monoclinic ZnWO4: calculated and measured properties

### Highest zone-center phonon (calculated without LO-TO splitting)
| source | value | notes |
|---|---|---|
| DFT (LDA) | 897 cm⁻¹ | calculated |
| DFT (PBEsol) | 880 cm⁻¹ | calculated |
| r2SCANh | 923 cm⁻¹ | calculated |
| hybrid DFT (HSE06) | 927 cm⁻¹ | calculated |
| DFT (r2SCAN) | 901 cm⁻¹ | calculated |
| r2SCAN+D3 | 906 cm⁻¹ | calculated |
| PET-OMat, harmonic, on a structure that the potential relaxed and DFT didn't | 840 cm⁻¹ | calculated |
| rVV10 | 857 cm⁻¹ | calculated |
| SCAN | 911 cm⁻¹ | calculated |
| optB88-vdW | 871 cm⁻¹ | calculated |
| DFT (PBE) | 861 cm⁻¹ | calculated |
| HISS | 961.8 cm⁻¹ | calculated |
| PBE0 | 929 cm⁻¹ | calculated |
| revTPSS | 880 cm⁻¹ | calculated |
| measured | 908 cm⁻¹ | wolframite, monoclinic, powder, 300 K, Raman scattering |
| measured | 906.9 cm⁻¹ | wolframite, 298 K, highest Raman-active mode, Ag; infrared modes not listed, Raman spectroscopy |
| measured | 906 cm⁻¹ | Raman spectroscopy |

### Heat capacity at 300 K
| source | value | notes |
|---|---|---|
| DFT (r2SCAN) | 113.4 J/(K mol ZnWO4) | calculated |
| a learned potential, quasi-harmonic to first order, at constant pressure, without any electrons' part, on a structure that the potential relaxed and DFT didn't | 112.2 J/(K mol ZnWO4) | calculated |
| measured | 125.5 J/(mol K) | heat capacity, 298 K |
| measured | 30 cal/(mol K) | heat capacity, 298 K |
| measured | 29.03 cal/(mol K) | heat capacity, 298 K |

### Density
| source | value | notes |
|---|---|---|
| r2SCANh | 7.96 g/cm³ | calculated |
| B3LYP | 7.61 g/cm³ | calculated |
| DFT (PBE) | 7.579 g/cm³ | calculated |
| DFT (r2SCAN) | 7.91 g/cm³ | calculated |
| rVV10 | 7.603 g/cm³ | calculated |
| hybrid DFT (HSE06) | 7.812 g/cm³ | calculated |
| r2SCAN+D4 | 7.98 g/cm³ | calculated |
| r2SCAN+rVV10 | 8 g/cm³ | calculated |
| r2SCAN+U+rVV10 | 7.99 g/cm³ | calculated |
| HSEsol | 8.08 g/cm³ | calculated |
| HSE06+D3 | 8.03 g/cm³ | calculated |
| r2SCAN+U | 7.91 g/cm³ | calculated |
| DFT (PBEsol) | 7.905 g/cm³ | calculated |
| measured | 7.87 g/cm³ | - |
| measured | 7.872 g/cm³ | sanmartinite (wolframite type), 298 K, X-ray density, X-ray diffraction |
| measured | 7.8 g/cm³ | experimental density |